Simulation summary

With r2SCAN, we obtain for intermetallic DyCr4Al8 (I4/mmm, #139) a percent change of axes for 1 percent of volume (a) of 0.31 and a percent change of axes for 1 percent of volume (c) of 0.38.
Calculations on Yb3P6O6N8 (P-3, #147) (at a temperature of 300 K) with r2SCAN yield a median speed (heat carriers along the best direction) of 1.4 km/s and a median lifetime (heat carriers along the best direction) of 1.2 ps.
With r2SCAN, we obtain for Ca2InVO6 (calcium indium vanadium oxide) (P21/c, #14) a rms displacement along one axis at 298 K (Ca) of 0.088 Å, a rms displacement along one axis at 298 K (In) of 0.063 Å, a rms displacement along one axis at 298 K (V) of 0.067 Å and a rms displacement along one axis at 298 K (O) of 0.084 Å.
With r2SCAN, we obtain for Y3InS6 (Pnnm) (at 300 K) a cubic forces at classical thermal displacements percent of harmonic of 17, a four phonon percent of heat carrying phonons scattering of 10 and a tunnelling percent of conductivity of 23.
With r2SCAN, we obtain for CeYCu2O2Te2 (P4mm) a field gradient Vzz (O) of -1.16 ×10²¹ V/m², a field gradient's asymmetry (O) of 0.37, a quadrupole coupling size (O) of 0.721 MHz and a highest NQR line (O) of 0.211 MHz.
Calculations on AlB2P3 (P3m1, #156) (4 GPa) with HSE06 yield a calculated smallest direct gap of 2.159 eV.
With PBEsol ΔSCF, scaled to measurement, we obtain for Al4Gd3SiO11N (F222, #22) (site: Gd4) an energy of Ce³⁺'s lowest 4f-5d absorption of 2.44 eV and an energy of Ce³⁺'s 5d-4f emission of 2.07 eV.
With r2SCAN+U, we obtain for GaFeTeO6 (P-31c, #163) (at a temperature of 600 K) a frequency below which heat is carried in 100 nm grains (50%) of 96 cm-1 and a frequency below which heat is carried in 100 nm grains (90%) of 292 cm-1.